Simulation summary

| Crystal | Symmetry | System | Functional | Result | observed |
|---|---|---|---|---|---|
| V2BaO6 | C222 | - | r²SCAN | position of the strongest Raman peak 1001 cm-1; integrated intensity of the strongest Raman line as a percentage of the total 26; absolute Raman efficiency of the dominant peak 280 ×10⁻⁹ per cm per sr; sum of the scattering efficiencies of all Raman lines 1100 ×10⁻⁹ per cm per sr; average electronic dielectric constant 3.60 | - |
| Sr2MnSbSe5 | Cmc21 | - | r²SCAN+rVV10 | single-crystal elastic constant C11 75.5 GPa; single-crystal elastic constant C12 29.3 GPa; single-crystal elastic constant C13 37.8 GPa; single-crystal elastic constant C22 62.7 GPa; single-crystal elastic constant C23 32.1 GPa; single-crystal elastic constant C33 57.3 GPa | - |
| delafossite AgInO2 | R-3m | -3% uniaxial strain along [11-20] | mBEEF | mean atomic volume 14.8 A^3/atom | unstrained AgInO2 (R-3m): volume = 14.63 Å³/atom (diffraction) |
| SiTeS | P21/c | - | r²SCAN+rVV10 | hole density-of-states effective mass 4.7 m_e; effective density of states at the valence band edge at 300 K 2.6e+20 cm⁻³; energy separation between the two highest valence bands 0.00 eV | - |